| Crystal | Space group | System | Theory | Average volume per atom [A^3/atom] | measured |
|---|---|---|---|---|---|
| Cs2PuCl6 | P-3m1 | - | DFT (r2SCAN) | 33 | volume 32.26 Å³/atom (diffraction) |
| CeAgSe2 | I41md | - | DFT (r2SCAN) | 27 | - |
| MgHg3SSe3 | P3m1 | - | DFT (PBEsol) | 27 | - |
| AgPt7Ge2 | Cm | - | optB86b-vdW | 17 | - |
| AuSCl | P-1 | - | r²SCAN+rVV10 | 24 | - |
| Mn2N | P63/mmc | +2.4% biaxial strain in the (0001) plane | DFT (PBEsol) | 9 | - |
| Cd3Nb(H2PO3)8·4H2O | P1 | - | r²SCAN+rVV10 | 10 | - |
| La2Ni4Sn3Sb | P-4m2 | - | DFT (r2SCAN) | 20 | - |
| MgAl2 | P63/mmc | - | DFT (r2SCAN) | 18 | - |
| rhombohedral LaGaO3 | R-3c | - | r²SCANh | 12 | volume 11.91 Å³/atom (diffraction) |
| CBr4N2S3 | Pna21 | pressure: 2 GPa | PET-OMAD-S+D3(BJ) (machine-learned potential) | 19 | - |
| CaAgScCl6 | P-31c | - | r²SCAN+rVV10 | 25 | - |
| ZrNi9Zn2 | R-3m | - | DFT (r2SCAN) | 12 | - |
| Mo2O3 | Ia-3 | - | r²SCAN+U | 12 | - |
| Cr3Pd12Al | P4/mmm | - | DFT (r2SCAN) | 15 | - |
| BaSr3CaZn | I4/mmm | - | PET-OMat-S (machine-learned potential) | 46 | - |